DFT results

With r²SCAN, we obtain for CdAs2 (Pna21) a formation energy of -0.15 eV/atom. When CdAs2 (I4122) is measured, the formation enthalpy is -23.4 kJ/mol (emf of a molten-salt cell).
With r²SCAN, we obtain for Y2SnBi (R-3m) a formation energy of -0.88 eV/atom.
With LDA, we obtain for SrAg5 (P6/mmm) a formation energy of -0.20 eV/atom.
Calculations on Cs2Ta3Br9 (C2/m) with r²SCAN yield a formation energy of -1.35 eV/atom.
Calculations on Au5Zn4Al (P4/mmm) with HSE (remark: doubtful: it includes the strain energy of another functional's geometry) yield a formation energy of -0.26 eV/atom.
With r2SCAN+rVV10, we obtain for Al2HfSe5 (P2_1/m) a formation energy of -1.18 eV/atom.
With HSE, we obtain for Ge5S3Se2 (Immm) (remark: doubtful: it includes the strain energy of another functional's geometry) a formation energy of -0.12 eV/atom.
With vdW-DF-cx, we obtain for Bi4GeS7 (C2/m) a formation energy of -0.38 eV/atom.
Calculations on W5AlN6 (P3m1) with HSE yield a formation energy of -0.17 eV/atom.
Calculations on CsLiMnS2 (I-4m2) with r²SCAN yield a formation energy of -1.42 eV/atom.
Calculations on ZnGeTeO6 (P312) with RPA@r2SCAN yield a formation energy of -1.51 eV/atom.
With r²SCAN, we obtain for LaNbPO (P4/nmm) a formation energy of -2.19 eV/atom.
With r²SCAN, we obtain for MoRh2B4 (Immm) a formation energy of -0.38 eV/atom.
Calculations on Cu2O(SO4) (Fddd) with r2SCAN+U yield a formation energy of -1.16 eV/atom. In the lab, Cu2O(SO4) (C2/m) shows a formation enthalpy of -223.8 kcal/mol, or -1.213 eV/atom (single crystal, 298 K).
With GGA-PBEsol, we obtain for SrRhNiBiSb (P4/nmm) (1 + 1 superlattice) a formation energy of -0.54 eV/atom.
Calculations on CoCr(BO3)2 (R-3) with r2SCAN+U yield a formation energy of -2.22 eV/atom.